Computed values

Formula & Space group & Case & Method & Remark & Result & experiment \\
\hline
Cu$_{2}$MgSnSe$_{4}$ & I$\bar{4}$ & - & r2SCAN shifted to the HSE06 gap & - & calculated optical absorption onset relative to E$_{g}$ 0.03 eV; photon energy hν at the 10 per micron onset of direct absorption 1.75 eV; direct contribution to the absorption coefficient at 589 nm 35 per μm; η$_{max}$ of an ideal 0.5 μm thick solar cell (direct transitions only) 30.2 % & - \\
ScCoSb & F$\bar{4}$3m & - & r²SCAN & - & shear modulus G 61.0 GPa; Young's modulus E 150 GPa; Poisson's ratio 0.23; ρ 6.60 g/cm^3; bulk modulus under hydrostatic loading 93.8 GPa; elastic anisotropy (universal index) 0.02 & - \\
C$_{6}$H$_{2}$Ag$_{2}$N$_{2}$O$_{4}$ & P4$_{3}$ & - & r2SCAN+rVV10 & - & cell volume per atom 10.4 A^3/atom & volume 11.03 Å³/atom (293 K, diffraction) \\
SnSi$_{2}$O$_{6}$ & C2/c & conduction electrons & HSE06 + spin-orbit coupling & - & Seebeck coefficient S at T = 300 K and doping concentration 1e+18 cm⁻³ -400 μV/K; Seebeck coefficient S at T = 300 K and doping concentration 1e+19 cm⁻³ -210 μV/K; Seebeck coefficient S at T = 300 K and doping concentration 1e+20 cm⁻³ -67 μV/K & - \\
CoNb on amorphous HfO2 & - & - & r2SCAN with HSE06 band edges & a learned potential made the glass; doubtful & p-type Schottky barrier height 4.065 eV & - \\
TiOF$_{2}$ & P4/mmm & - & r²SCAN & - & shear modulus G 76 GPa; Young's modulus E 194 GPa & - \\
Rb3SbS3 & P213 & - & r2SCAN+rVV10 & - & electron effective mass m$_{n}$* (density of states) 4.5 m_e; conduction-band effective DOS at 300 K 2.4e+20 per cm³; energy separation between the two lowest conduction bands 0.00 eV; hole effective mass 14 m_e; density-of-states mass m$_{d}$* for holes 17 m_e; N$_{v}$ at 300 K 1.8e+21 per cm³ & - \\
BaSr$_{2}$Fe$_{2}$O$_{6}$ & I4/mmm & temperature: 600 K & r2SCAN+U & - & a-axis phonon thermal conductivity κ$_{ph}$ 2.4 W/m·K; κ$_{L}$,b 2.4 W/m·K; phonon thermal conductivity parallel to c 2.0 W/m·K & - \\
CoNiCu & Imm2 & - & r²SCAN & - & wavenumber of the lowest-lying optical phonon at the Brillouin zone centre (negative if imaginary) 140.9 cm⁻¹ & - \\
Ti$_{4}$CoPd & Cmmm & - & OFR2 & - & E$_{f}$ -0.34 eV/atom & - \\
AlBN$_{2}$ & R3m & at 1.5 gigapascals & PET-MAD-S 1.6 (machine-learned potential) & - & cell volume per atom 8.1 A^3/atom & - \\
Ba$_{2}$PCl & R$\bar{3}$m & temperature: 300 K & r2SCAN+rVV10 & - & a-axis phonon thermal conductivity κ$_{ph}$ 3.1 W/m·K; κ$_{L}$,b 3.1 W/m·K; phonon thermal conductivity parallel to c 1.5 W/m·K & - \\